Compound & Symmetry & System & Theory & Calculated energy gap [eV] & experiment \\
\hline
half-Heusler HfNiSn & - & +1.2% isotropic strain within the (001) plane & GW (G₀W₀@PBE) & 0.85 & HfNiSn (F-43m): band gap = 0.49 eV (roughly, above 200 K, from the activation of conduction, on a single crystal) \\
TlMnBr$_3$ & No. 62 & - & r²SCAN+U & 3.65 & - \\
Sb2GaP2As & I-4m2 & - & LDA & 0.00 & - \\
zinc-blende BP & F-43m & - & HSE06@PBE & 1.97 & band gap = 2.1 eV \\
BaCdAsF & P4/nmm & +1% uniaxial strain along [001] & PBEsol & 0.94 & - \\
marcasite-type RuAs2 & Pnnm & - & HSE06 & 1.09 & optical gap = 0.8 eV (powder, 295 K, approximate, diffuse reflectance) \\
KTaW$_2$O$_9$ & No. 8 & - & r2SCAN & 2.05 & - \\
T2-MgAl$_2$C$_2$ & - & - & HSE06 & 2.50 & - \\
orthorhombic BaZn$_2$As$_2$ & - & - & HSE06 & 0.73 & BaZn2As2 (tetragonal ThCr2Si2-type (beta), I4/mmm): band gap = 0.23 eV (ceramic, four-probe dc conductivity) \\
ordered Sc$_{0.5}$Ga$_{0.5}$N & No. 115 & using the ScAlN$_2$ cell parameters & GW (G₀W₀@PBEsol) & 3.16 & - \\
RbBiS2 & R-3m & - & PBE & 1.41 & band gap = 1.36 eV (300 K, thermal gap) \\
2H-AlN & - & (0001) plane strained biaxially by -2.25%, remaining dimensions unchanged & AM05 & 4.78 & unstrained AlN (adamantine, P63mc): band gap = 6.2 eV (300 K) \\
MoS$_2$ & - & free-standing 2D crystal, bilayer, 180° twist, S above a hollow site & rev-vdW-DF2 & 1.25 & - \\
PtCdPb & No. 216 & - & r2SCAN & 0.00 & - \\
RbSn$_2$F$_5$ & No. 8 & - & HSE06 & 2.82 & - \\
SrAl$_2$As$_2$ & No. 166 & - & HSE06 & 0.59 & - \\
Ba$_3$Ta$_6$Si$_4$O$_{26}$ & No. 189 & - & HSE06 & 4.65 & - \\
Cu$_2$InGaO$_4$ & No. 58 & +2% isotropic strain within the (100) plane & GLLB-SC & 1.35 & - \\
Lu$_2$Os & No. 139 & - & r2SCAN & 0.00 & - \\
yuanjiangite (AuSn) & - & at a pressure of 6 GPa & PBEsol & 0.00 & AuSn (B8_1, P63/mmc) at ambient pressure: band gap = 0 eV (a metal, no gap) \\
PbSi$_5$N$_8$ & No. 166 & +4.5% isotropic strain within the (0001) plane & HSE06@PBE & 1.89 & - \\
PbLa$_3$BiO$_4$(SO$_4$)S$_2$ & No. 9 & - & HSE06 & 1.44 & - \\
B1 MgSe & - & - & GW (G₀W₀@PBE) & 2.97 & MgSe (zinc blende, F-43m): band gap = 4.05 eV (300 K) \\
LiAuSn & No. 194 & - & r2SCAN & 0.00 & - \\